Simulation summary

CrNa<sub>2</sub>H<sub>2</sub>F<sub>8</sub> (C2/m, #12) was studied in r2SCAN+U, where its average volume per atom equals 10.8 Å3/atom.
Sr2CuTaO6 (I4/m) was studied in r2SCAN+U, where its average volume per atom equals 12.2 Å3/atom.
Within r2SCAN+U, RbBaUI6 (P-31c) is found to have an average volume per atom of 54.2 Å3/atom.
Within r2SCAN+rVV10, ZnSb (Imm2, #44) is found to have an average volume per atom of 25.4 Å3/atom. Experimentally, ZnSb (Pbca) has a volume of 24.41 Å³/atom (diffraction).
Within DFT (r2SCAN), Al<sub>12</sub>WMg<sub>16</sub> (R3m, #160) is found to have an average volume per atom of 19.3 Å3/atom.
Within r2SCAN+rVV10, Y<sub>2</sub>Ba<sub>3</sub>O<sub>5</sub> (I4/mmm, #139) is found to have an average volume per atom of 22.8 Å3/atom.
MoWTe4 (P-6m2) (1 + 1 superlattice) was studied in r2SCAN+rVV10+SOC, where its average volume per atom equals 25.7 Å3/atom.
Within r2SCAN+rVV10, GeSbP (Pm, #6) is found to have an average volume per atom of 25.4 Å3/atom.
Within hybrid DFT (HSE06), Zn<sub>2</sub>BeMnO<sub>4</sub> (I-42m, #121) (-2.4% uniaxial strain along [110]) is found to have an average volume per atom of 10.6 Å3/atom.
Within r2SCAN+U, PuGeF<sub>7</sub> (P2<sub>1</sub>, #4) is found to have an average volume per atom of 14.5 Å3/atom.
ordered GaSb<sub>0.5</sub>As<sub>0.5</sub> (P3m1, #156) (3 + 3 superlattice) was studied in SevenNet-l3i5 (machine-learned potential), where its average volume per atom equals 26.5 Å3/atom.
Within DFT (r2SCAN), BaPd2Ge3 (Cmcm) is found to have an average volume per atom of 21.8 Å3/atom.
Ni<sub>3</sub>Cu<sub>3</sub>Pt<sub>2</sub> (Fmmm, #69) was studied in BEEF-vdW, where its average volume per atom equals 12.8 Å3/atom.
PbRbSbBr<sub>5</sub>Cl (P1, #1) was studied in hybrid DFT (HSE06) (remark: doubtful: the cells may differ in a second way, such as a distortion that only some of them made, so their differences needn't come from the stated change), where its average volume per atom equals 41.5 Å3/atom.
Within PET-MAD-S 1.6 (machine-learned potential), Ta2TiN3 (P63/mmc) is found to have an average volume per atom of 10.4 Å3/atom.
Within rev-vdW-DF2, Nd<sub>2</sub>Pr<sub>3</sub>Te<sub>6</sub> (C2/m, #12) is found to have an average volume per atom of 34.0 Å3/atom.